Calculated properties

ZrPt2Si2 (space group I4/mmm, no. 139) / LDA / average volume per atom: 15.5 Å^3/atom
BiHfCl6 (space group P-1, no. 2) / r2SCAN+rVV10 / average volume per atom: 30.3 Å^3/atom
ordered In0.5Ga0.5N (space group P-4m2, no. 115) / LDA / average volume per atom: 13.1 Å^3/atom
AlB2-type niobium diboride / PBE / average volume per atom: 9.3 Å^3/atom
Rh6Cd2B (space group Fm-3m, no. 225) / r2SCAN / average volume per atom: 14.2 Å^3/atom
Ti3CoB2 (space group Amm2, no. 38) / PBE / average volume per atom: 11.5 Å^3/atom
Mg2TiSiO6 (space group R3, no. 146), at 6 GPa / PBE / average volume per atom: 9.4 Å^3/atom
HfIr3 (space group Pm-3m) / PET-MAD-S 1.6 (machine-learned potential) / average volume per atom: 15.4 Å^3/atom; vs expt.: volume 15.23 Å³/atom (diffraction)
digallium trisulfide (space group C2/m, no. 12) / r2SCAN+rVV10 / average volume per atom: 19.2 Å^3/atom; vs expt.: Ga2S3 (Cc): volume 21.34 Å³/atom (294 K, diffraction)
rhombohedral barium metatitanate (space group R3m, no. 160), -1.5% uniaxial strain along [0001] / LDA / average volume per atom: 12.3 Å^3/atom; vs expt.: unstrained BaTiO3 (R3m): volume 12.84 Å³/atom (diffraction)
ZnB2S4 (space group I-4, no. 82) / r2SCAN / average volume per atom: 15.7 Å^3/atom
CoZnSn2 (space group P-3m1) / PBEsol / average volume per atom: 18.4 Å^3/atom
cadmium dichloride (space group Pnnm, no. 58) / PET-OMAD-S (machine-learned potential) / average volume per atom: 24.4 Å^3/atom; vs expt.: CdCl2 (R-3m): volume 24.94 Å³/atom (diffraction)
AlSeCl7 (space group R3m, no. 160) / r2SCAN+D4 / average volume per atom: 30.6 Å^3/atom; vs expt.: AlSeCl7 (P1): volume 28.02 Å³/atom (diffraction)
KHgAs (space group P6_3/mmc, no. 194) / PBEsol / average volume per atom: 29.5 Å^3/atom; vs expt.: volume 29.24 Å³/atom (diffraction)
Hf5Sn2S12 (space group C2/m) / PBE / average volume per atom: 30.7 Å^3/atom
HgNiF6 (space group R-3, no. 148) / r2SCAN+U / average volume per atom: 12.6 Å^3/atom
FeNiSi (space group P6_3/mmc, no. 194) / r2SCAN+rVV10 / average volume per atom: 11.1 Å^3/atom
brucite MgH2O2, at 6 GPa / PBE+D3(BJ) / average volume per atom: 7.3 Å^3/atom; vs expt.: MgH2O2 (P-3m1) at ambient pressure: volume 8.15 Å³/atom (diffraction)
CsHgAlTe3 (space group C2/m) / r2SCAN+rVV10 / average volume per atom: 37.6 Å^3/atom
wurtzite BP (space group P63mc), -1% biaxial strain in the (0001) plane / PBEsol / average volume per atom: 11.3 Å^3/atom; vs expt.: unstrained BP (F-43m): volume 11.77 Å³/atom (diffraction)
ordered Mg0.25Cd0.75Te (space group Cm, no. 8) / PBE / average volume per atom: 35.5 Å^3/atom
CsLu2Se6 (space group Immm, no. 71) / r2SCAN+rVV10 / average volume per atom: 27.7 Å^3/atom
Be2ReO5F (space group P-1, no. 2) / r2SCAN+rVV10 / average volume per atom: 12.3 Å^3/atom
ordered BaTe0.5Se0.5 (space group P4/mmm, no. 123) / r2SCAN / average volume per atom: 40.5 Å^3/atom
CaCdB2O5 (space group P2_1/c, no. 14) / r2SCANh / average volume per atom: 11.7 Å^3/atom
CaIn3 (space group P63/mmc), no spin / r2SCAN / average volume per atom: 25.9 Å^3/atom
InTaSe2 (space group R-3m, no. 166) / PBE / average volume per atom: 24.9 Å^3/atom
LaMnAl (space group P4/nmm, no. 129) / r2SCAN / average volume per atom: 24.8 Å^3/atom
bcc elemental lithium, at 1 GPa / PET-MAD-S 1.6 (machine-learned potential) / average volume per atom: 19.9 Å^3/atom; vs expt.: Li (Im-3m) at ambient pressure: volume 21.61 Å³/atom (293 K, diffraction)
Cs2PdI6 (space group I4/mmm, no. 139) / r2SCAN+rVV10 / average volume per atom: 40.5 Å^3/atom
Ta (space group Im-3m) / PBE / average volume per atom: 18.3 Å^3/atom; vs expt.: volume 18.06 Å³/atom (diffraction)